First-principles data

With r2SCAN+rVV10 with HSE06 band edges, we obtain for In_Cd in Cd8Te7Se (F-43m) (Wyckoff site 16e at 0.13, 0.13, 0.13, growth conditions giving the lowest defect formation energy) a formation energy with Fermi level at valence band top (charge +1) of -0.84 eV, a formation energy with Fermi level at valence band top (charge 0) of 0.54 eV and a formation energy with Fermi level at valence band top (charge -1) of 2.69 eV.

Calculations on B4NP2As (P3m1) (pressure: 5 GPa) with r2SCAN0 yield a calculated smallest direct gap of 1.437 eV.

Calculations on orthorhombic lutetium chromite (evaluated at temperature T = 300 K) with r2SCAN+U yield a lattice thermal conductivity within one 100 nm grain (a) of 4.8 W/(m K), a lattice thermal conductivity within one 100 nm grain (b) of 4.3 W/(m K) and a lattice thermal conductivity within one 100 nm grain (c) of 4.6 W/(m K).

Calculations on C10H12CdN10O12 (P-1) with r2SCAN+rVV10 yield an elastic constant (C24) of -2.7 GPa, an elastic constant (C25) of -12.8 GPa, an elastic constant (C26) of 11.9 GPa, an elastic constant (C34) of -0.3 GPa, an elastic constant (C35) of -13.5 GPa and an elastic constant (C36) of 1.6 GPa.

With r2SCAN, we obtain for TiW6Cr (P4/mmm) an elastic constant (C11) of 444 GPa, an elastic constant (C12) of 223 GPa, an elastic constant (C13) of 185 GPa, an elastic constant (C33) of 475 GPa, an elastic constant (C44) of 115 GPa and an elastic constant (C66) of 140 GPa.

With PBEsol, we obtain for Zr2CuAs4 (P-4m2) a lowest optical phonon at the zone centre (negative if imaginary) of 83.93 cm⁻¹.

With r2SCAN, we obtain for Ag5S (Cmmm) a reflectance (450 nm) of 47 %, a reflectance (550 nm) of 52 %, a reflectance (633 nm) of 50 % and a reflectance (650 nm) of 50 %.

Calculations on ScZr2Ir3 (P-3m1) with r2SCAN yield a colour CIELAB (L*) of 66, a colour CIELAB (a*) of 9, a colour CIELAB (b*) of 0.00 and a colour CIELAB (C*) of 9.

Calculations on CdI2-type zirconium diselenide (r2SCAN+rVV10 optimized structure) with QSGW yield a calculated band gap of 1.44 eV. Measurements on it find a band gap of 1.18 eV.

With r2SCAN+rVV10 with HSE06 band edges, we obtain for Tm_Sb in Sb2Te2S (R-3m) (at the chemical potential limit most favorable to the defect) a formation energy with Fermi level at valence band top (charge 0) of 0.93 eV.

Calculations on Pb3CdS4 (P-43m) with r2SCAN+rVV10 yield a volume of 32.6 Å³/atom.

With r2SCAN, we obtain for CoSnCl6 (R-3) a volume of 22.9 Å³/atom.